When AlSiTe3 (P-31m) is calculated with r²SCAN+SOC (remark: The undoped crystal's own electrons and holes change the coefficient by 10 μV/K or more up to 10¹⁸ per cm³ at 900 K, and the second set's often at heavier doping and lower temperature too. Those values hang on the gap, and on giving electrons and holes the same relaxation time. r2SCAN usually makes a gap too narrow. HSE06 gives these bands a gap of 1.47 eV), the undoped electrical conductivity over relaxation time along the a axis at 600 K is 6.3e-05 ×10¹⁸ per Ω m s, the undoped electrical conductivity over relaxation time along the a axis at 900 K is 0.0073 ×10¹⁸ per Ω m s, the relaxation-time-normalized electrical conductivity of the undoped crystal parallel to the c axis at 600 K is 3e-05 ×10¹⁸ per Ω m s and the relaxation-time-normalized electrical conductivity of the undoped crystal parallel to the c axis at 900 K is 0.0039 ×10¹⁸ per Ω m s.
We ran DFT-r2SCAN on Sr4PdO6 (R-3c, no. 167) (T/K = 300) and found that its median mean free path of heat-carrying phonons is 20 nm, its median speed of heat-carrying phonons is 2.8 km s⁻¹ and its thermal-conductivity-weighted median phonon lifetime is 6.4 ps.
When NaErO2 (C2/c) is calculated with DFT-r2SCAN, the elastic modulus c46 is -10.7 GPa.
We ran DFT-r2SCAN on Ca2HfRh5Si2 (P4/mbm, no. 127) and found that its reflectance (λ = 450 nm) is 38 %, its reflectance (λ = 550 nm) is 43 %, its reflectance (λ = 633 nm) is 49 % and its reflectance (λ = 650 nm) is 50 %.
When La4N2S3 (C2/c, no. 15) (uniaxial strain ε = +3% along [010]) is calculated with DFT-r2SCAN, the a is 12.93 Å, the lattice parameter b is 10.43 Å, the c lattice constant is 6.410 Å, the mass density is 5.221 g/cm³, the average nearest-neighbour interatomic distance is 2.547 Å and the minimum distance from N to its nearest neighbors is 2.339 Å.
When SrNbO2 (I4/mmm, no. 139) is calculated with DFT-r2SCAN, the volume is 15.2 Å³/atom.
When scheelite-type barium tungstate is calculated with G0W0 from r²SCAN, the theoretical Eg (G0W0) is 7.34 eV.
When LaNiGa3 (I-4m2, no. 119) is calculated with DFT-r2SCAN, the theoretical bandgap is 0.00 eV.
We ran DFT-r2SCAN on Ca2Mg3Au2Al (Cm, no. 8) and found that its ρλ along the worst axis is 24.0 ×10⁻¹⁶ Ω m².
When AgBiPdS3 (P212121, no. 19) is calculated with DFT-r2SCAN, the mean Bader effective charge QB of Ag is 0.44 e, the mean Bader effective charge QB of Bi is 1.27 e, the mean Bader effective charge QB of Pd is 0.32 e and the mean Bader effective charge QB of S is -0.68 e.
We ran LDA (VWN) on TiAu4 (I4/m) (remark: doubtful: the average over energy may be far from the value at the Fermi level itself, and can even change the other way) and found that its DOS near EF (about ±0.2 eV) is 0.717 states/eV per atom.
We ran DFT-HSE06 on HfCrRuAl (F-43m, no. 216) and found that its theoretical bandgap is 0.59 eV.
When strontium carbide-I (-1.5% (001) biaxial strain) is calculated with HSE06+BSE, the Eb^exc of the direct-exciton ground state is 0.728 eV and the BSE refractive index at 589 nm is 2.035.
When PtPoBr2 (P21/m, no. 11) is calculated with r²SCAN+rVV10, the nearest-neighbour Pt–Br distance is 2.60 Å, the nearest-neighbour Pt–Po distance is 2.67 Å and the nearest-neighbour Po–Br distance is 3.02 Å.
When a substitutionally disordered alloy of Zn0.75Cd0.25S (P63mc, no. 186) is calculated with DFT-HSE06, the theoretical bandgap is 3.04 eV. When Cd0.25Zn0.75S (alloy, P63mc) is measured, the band gap is 3.2 eV (film, optical absorption).
When the (001) surface of La3AlCrS7 (P21) (ending in S over S and La) is calculated with DFT-r2SCAN, the m_loc of the uppermost Cr sites is 3.23 μB.
We ran DFT-r2SCAN on InSb2Se4Br (C2/m) and found that its formation enthalpy is -0.51 eV per atom.
We ran r²SCAN+rVV10 on K4PtAs2 (R-3m) and found that its electron effective mass is 1.60 mₑ.
When Ca2FeWO6 (P-1) is calculated with r²SCAN+U, the ΔE_hull is 25 meV/atom and the mass density is 5.79 g/cm³.
When Ge3As6S (P4/mmm) is calculated with r²SCAN+rVV10, the net spin moment is 0.00 μB per atom.
We ran DFT-r2SCAN on Y2Th (R-3m, no. 166) and found that its λ_dip (reflectance) is 700 nm and its reflectance at the dip minimum is 60 %.
When Co(0001) on Mo2N(001) (anti-anatase structure) is calculated with r²SCAN+rVV10 (remark: this method failed its lab check), the work of interfacial separation per unit area is 3.63 J/m2, the adhesion work (no more than twice the surface energy of the metal) is 3.63 J/m2 and the contact angle (CA) is 65 degrees.
When KNa2ScAl2V8Si14O46 (P1, no. 1) is calculated with r²SCAN+U+rVV10, the mass density is 2.25 g/cm³ and the energy relative to competing phases is 78 meV/atom.
When p-type conduction in BaSrMgTeO6 (F-43m, no. 216) is calculated with r²SCAN+SOC, the thermopower S with 1e+18 carriers/cm³ at 300 K is 732 uV/K, the thermopower S with 1e+19 carriers/cm³ at 300 K is 534 uV/K, the thermopower S with 1e+20 carriers/cm³ at 300 K is 338 uV/K and the thermopower S with 1e+21 carriers/cm³ at 300 K is 155 uV/K.
When Ni2PdCu5 (C2/m) is calculated with DFT-r2SCAN, the Vzz(Ni) is -0.96 ×10²¹ V/m², the (Vxx − Vyy)/Vzz at the Ni site is 0.43, the modulus of the nickel nuclear quadrupole coupling e²Qq/h is 3.75 MHz, the highest NQR transition frequency for Ni is 1.93 MHz, the Vzz(Pd) is 1.12 ×10²¹ V/m² and the (Vxx − Vyy)/Vzz at the Pd site is 0.55.
When AgCu5 (P4/mmm, no. 123) (uniaxial strain ε = +0.75% along [110]) is calculated with DFT-PBEsol (remark: without LO-TO splitting), the top zone-centre optical mode is 251 cm⁻¹.
We ran DFT-r2SCAN on Ba2Au3Al4Sn (P-4m2, no. 115) and found that its spectral width of the indefinite-permittivity range is 0.00 eV and its mean imaginary dielectric constant ε₂ due to interband transitions at wavelengths of 800 to 2500 nm is 35.
When C6H20Cl2N4O4S (C2/c, no. 15) is calculated with r²SCAN+rVV10, the electron effective mass is 2.10 mₑ.
When Rb2AgBr3 (Pnma, no. 62) is calculated with r²SCAN+rVV10, the E(VB) − E(VB−1) is 0.00 eV.
We ran DFT-r2SCAN on WCr7 (R-3m, no. 166) and found that its Vzz(W) is -3.89 ×10²¹ V/m² and its (Vxx − Vyy)/Vzz at the W site is 0.00.
We ran r²SCAN+U on K2NiZr2F12·6H2O (P21/c, no. 14) and found that its elastic modulus c44 is 16.6 GPa, its elastic modulus c55 is 10.2 GPa, its elastic modulus c66 is 7.5 GPa, its elastic modulus c15 is -1.5 GPa, its elastic modulus c25 is -3.5 GPa and its elastic modulus c35 is -10.1 GPa.
We ran DFT-r2SCAN on InHfIrO6 (P42nm) and found that its Vzz(In) is 8.93 ×10²¹ V/m², its (Vxx − Vyy)/Vzz at the In site is 0.60, its modulus of the indium nuclear quadrupole coupling e²Qq/h is 167 MHz and its highest NQR transition frequency for In is 27.0 MHz.